| Formula | Symmetry | Case | lab value | Theory | Remark | Result |
|---|---|---|---|---|---|---|
| Cs4H3F | I4/mmm | - | - | r2SCAN+SOC | - | calculated smallest valence-to-conduction band gap at the same k-point 2.774 eV |
| HfTiFe3As2 | R3m | - | - | DD-PBE0 | - | calculated smallest valence-to-conduction band gap at the same k-point 1.002 eV; median of the optical transition energies 2.627 eV |
| Mg2Zn2Se3Te | Cm | - | - | r2SCAN+SOC | - | calculated smallest valence-to-conduction band gap at the same k-point 1.205 eV |
| 3R-MoSe2 | - | -3% uniaxial strain along [11-20] | unstrained MoSe2 (2H, P63/mmc): smallest direct gap 1.6 eV | M11 | - | calculated smallest valence-to-conduction band gap at the same k-point 6.238 eV |
| InAlN2 | Pmm2 | - | Al0.5In0.5N (alloy, wurtzite, P63mc): optical gap 2.56 eV (film, sputtered on sapphire, degenerate n-type 10^20-10^21 cm-3, Burstein-Moss shifted) | DFT (LDA) | - | calculated smallest valence-to-conduction band gap at the same k-point 1.055 eV |
| MgZn2O3 | I4/mmm | +2.25% biaxial strain in the (001) plane | MgZn2O3 (alloy, P63mc): band gap 3.99 eV (film, optical transmission) | DD-RSH-CAM | - | calculated smallest valence-to-conduction band gap at the same k-point 5.341 eV |
| Pb5Ge3O8 | I4mm | - | - | DFT-HSE06 | - | calculated smallest valence-to-conduction band gap at the same k-point 1.749 eV; direction-averaged hole mass mh (harmonic mean) 1.433 m_0; median of the optical transition energies 5.662 eV |
| Ag2HgSiSTe3 | Cm | - | - | revPBE0 | - | calculated smallest valence-to-conduction band gap at the same k-point 1.771 eV |
| Cs2H2FI3 | Fmm2 | - | - | DFT-PBEsol | - | calculated smallest valence-to-conduction band gap at the same k-point 3.480 eV |
| In2Al4As5Bi | P3m1 | -2.25% biaxial strain in the (0001) plane | - | SCAN | doubtful: the gap is so narrow that the bands may be crossed or inverted | calculated smallest valence-to-conduction band gap at the same k-point 0.028 eV |
| C5H6N2O4 | P-1 | +3% biaxial strain in the (010) plane | - | r2SCAN+D3(BJ) | - | calculated smallest valence-to-conduction band gap at the same k-point 3.609 eV |
| SrClBr | R-3m | +1% biaxial strain in the (11-20) plane | - | B3PW91 | - | calculated smallest valence-to-conduction band gap at the same k-point 6.520 eV |
| La2HfZrN2O4 | C2 | - | - | DFT-HSE06 | - | calculated smallest valence-to-conduction band gap at the same k-point 3.817 eV |
| Mg2CdN2 | C2/m | - | - | DFT-HSE06 | - | calculated smallest valence-to-conduction band gap at the same k-point 1.442 eV |
| BaSrCdCl6 | Imm2 | - | - | RS-DDH+SOC | - | calculated smallest valence-to-conduction band gap at the same k-point 5.604 eV |
| NaMnPO5 | P-1 | +3% shear strain between [001] and [010] | - | DFT-HSE06 | - | calculated smallest valence-to-conduction band gap at the same k-point 2.391 eV; largest on-site spin moment 2.750 μ_B |
| KNa2VSe4 | I-42m | (100) surface, 11.2 Å film | - | DFT-HSE06 | - | calculated smallest valence-to-conduction band gap at the same k-point 1.938 eV |
| Rb4Al5In | Imm2 | +2% biaxial strain in the (001) plane | - | DFT-HSE06 | - | calculated smallest valence-to-conduction band gap at the same k-point 0.641 eV |
| SrCoO6Br | P312 | on the lattice of SrCoO6I | - | DFT-HSE06 | - | calculated smallest valence-to-conduction band gap at the same k-point 3.423 eV |
| Hg2Zn3S5 | R3m | +2% uniaxial strain along [11-20] | - | mBJ | - | calculated smallest valence-to-conduction band gap at the same k-point 1.748 eV |
| C4H9N | P21/c | +6.75% shear strain between [100] and [010] | - | HSE06+D3 | doubtful: the cell may not be fully relaxed | calculated smallest valence-to-conduction band gap at the same k-point 5.596 eV; direction-averaged hole mass mh (harmonic mean) 3.320 m_0 |
| AgNCO | Cmcm | - | - | TPSS | - | calculated smallest valence-to-conduction band gap at the same k-point 2.275 eV |
| Sc2InN3 | P-3m1 | +1% uniaxial strain along [0001] | - | evGW0@PBEsol | - | calculated smallest valence-to-conduction band gap at the same k-point 3.393 eV |
| HfZrTiS6 | P3m1 | +0.75% uniaxial strain along [11-20] | - | HISS | doubtful: the cells may differ in a second way, such as a distortion that only some of them made, so their differences needn't come from the stated change | calculated smallest valence-to-conduction band gap at the same k-point 1.644 eV |